Simulation summary

AcRa₂SbO₆ (space group R3̄) by r²SCAN => energy offset between the first and second valence bands 0.00 eV
amorphous aluminum-silicon-oxygen (25 at.% Al, 12.5 at.% Si and 62.5 at.% O), C_O, arithmetic mean over sites by HSE (remark: this method missed its lab check; a learned potential made the glass; HSE06 spreads holes too much in silica) => vertical charge transition level above the VBM, charge -2 to -1 2.48 eV, energy separation from the vertical -2 → -1 level up to the conduction band edge 3.26 eV
Ge₂AsS₂ (space group C2/m) by r2SCAN+SOC (remark: The undoped crystal's own electrons and holes change the coefficient by 10 μV/K or more up to 10²¹ per cm³ at 300 K, up to 10²¹ at 600 K and up to 10²¹ at 900 K, and the second set's often at heavier doping and lower temperature too. Those values hang on the overlap, and on giving electrons and holes the same relaxation time. r2SCAN can close a real gap. HSE06 gives these bands no gap) => largest principal value of the undoped σ/τ tensor at 300 K 230 ×10¹⁸ per Ω m s, largest principal value of the undoped σ/τ tensor at 600 K 230 ×10¹⁸ per Ω m s, largest principal value of the undoped σ/τ tensor at 900 K 220 ×10¹⁸ per Ω m s, electrical conductivity divided by relaxation time (undoped, second-best conducting axis, 300 K) 130 ×10¹⁸ per Ω m s, electrical conductivity divided by relaxation time (undoped, second-best conducting axis, 600 K) 130 ×10¹⁸ per Ω m s, electrical conductivity divided by relaxation time (undoped, second-best conducting axis, 900 K) 130 ×10¹⁸ per Ω m s
C₆H₆N₄O₄ (space group Cc) by r2SCAN+rVV10 => cell volume per atom 8.8 Å³ per atom [experiment: volume 9.33 Å³/atom (90 K, diffraction)]
cubic TiW(100) [bcc (100)]/cubic TaN(100) by r2SCAN+rVV10 => ideal work of separation (W_sep) 5.45 J m-2, d_min (film–substrate) 2.08 Å, work function of TiW minus that of TaN 0.898 eV
La₂MoO₆ (lanthanum molybdenum oxide) (space group I4̄2m) by r²SCAN => NLO coefficient d_powder 0.51 pm/V, maximum SHG coefficient d for parallel pump and harmonic polarizations 0.70 pm/V, Miller coefficient 0.022 pm/V
V2CrRu (space group P4/mmm) by r²SCAN => total magnetic moment per atom 0.01 Bohr magnetons per atom
BaInAlSi (space group P1) by r²SCAN => cell volume per atom 27.6 Å³ per atom
ScGa₂ intermetallic (space group Imma) by r2SCAN+rVV10 => G 58 GPa, tensile modulus 143 GPa
CrF₃·2H₂O (space group P2₁/c) by HSE => calculated band gap 5.48 eV
Sc2Rh3Al (space group P4/mmm) by r²SCAN => cell volume per atom 15.4 Å³ per atom
monoclinic Ba₃As₁₄(010) on orthorhombic BaMgF₄(010) by r2SCAN+rVV10 with HSE06 band edges => band offset VBM(Ba₃As₁₄) − VBM(BaMgF₄) 6.17 eV, band offset CBM(Ba₃As₁₄) − CBM(BaMgF₄) -1.54 eV